As measured, MnH7C3NO6 (P63, 108 atoms per cell, 110 K, diffraction) is found to have a conventional cell volume of 1190 Å³. Si (diamond, Fd-3m, 8 atoms per cell, 290 K) was studied experimentally, and its conventional cell volume equals 159 Å³. NdNi2As2 (P4/nmm, Z = 2, diffraction) was studied experimentally, and its conventional cell volume equals 162 Å³. KFeF3 (perovskite, Pm-3m, Z = 1) was studied experimentally, and its conventional cell volume equals 70 Å³. Tl (β, bcc, Im-3m, 2 atoms per cell, above 230 C) was studied experimentally, and its conventional cell volume equals 58 Å³. As measured, CoOOH (trigonal, R-3m, hexagonal axes, 12 atoms per cell) is found to have a conventional cell volume of 92 Å³. Nb3Tl (Pm-3n, Z = 2, diffraction) was studied experimentally, and its conventional cell volume equals 149 Å³. As measured, HfNiSn (F-43m, 12 atoms per cell, diffraction) is found to have a conventional cell volume of 225 Å³.